Formula	Space group	measured	Functional	Remark	Formation energy [eV/atom]
orthorhombic ScAlN2	Pmmm	-	PET-OMAD-S (machine-learned potential)	-	-1.66
orthorhombic Sr7Bi3N2	Cmmm	-	r²SCAN+rVV10	-	-1.03
monoclinic Ba2SrIn2As2P2	Cm	-	PET-MAD-S 1.6 (machine-learned potential)	-	-1.04
rhombohedral CsAu2Zn	R-3m	-	r2SCAN	-	-0.30
Na2WO4	Fd-3m	formation enthalpy -1542 kJ/mol (298 K, Kubaschewski's thermochemical tables)	PBE	-	-2.17
C15 LaNi2	Fd-3m	LaNi2 (phase not stated): formation enthalpy -59.9 kJ/mol, or -0.207 eV/atom	HSE06	-	-0.23
rhombohedral CsNa2ScCl6	R3	-	r2SCAN	-	-2.28
rhombohedral Cu6PS5Br	R3c	-	r2SCAN	-	-0.33
Ti3Nb	P63/mmc	-	r2SCAN	-	0.09
monoclinic In8Ga2Bi	C2/m	-	r2SCAN	-	0.06
cubic TiTaW4	F-43m	-	rev-vdW-DF2	doubtful: it includes the strain energy of another functional's geometry	0.04
orthorhombic RbNa2Sn2Cl7	Imm2	-	r²SCAN+rVV10	-	-1.68
Heusler Pd2ZrAl	Fm-3m	-	rev-vdW-DF2	-	-0.82
tetragonal LaNi4Zn2	I4/mmm	-	r2SCAN	-	-0.21
Cs2TaI4Cl2	C2/m	-	r²SCAN+rVV10	-	-1.42
hexagonal Hf2FeP2	P6_3/mmc	-	r2SCAN	-	-1.02
orthorhombic Y2ScRu	Imm2	-	r2SCAN	-	-0.25
trigonal Ti3S5Te	P31m	-	SG4	doubtful: it includes the strain energy of another functional's geometry	-1.19
hexagonal Ir6Ge2Si	P-62m	-	PET-OMat-S (machine-learned potential)	-	-0.05
hexagonal Cu7Ag	P-6m2	-	PBEsol	-	0.06
cubic Ti3Ni	Pm-3n	-	MACE-MPA-0 (machine-learned potential)	-	-0.18
NaCl3	Pnma	-	r2SCAN	-	-1.03
BiVO2(SeO3)2	P21/c	-	HSE06+D3	-	-1.32
tetragonal La2Pd4ZnGa3	P-4m2	-	r2SCAN	-	-0.83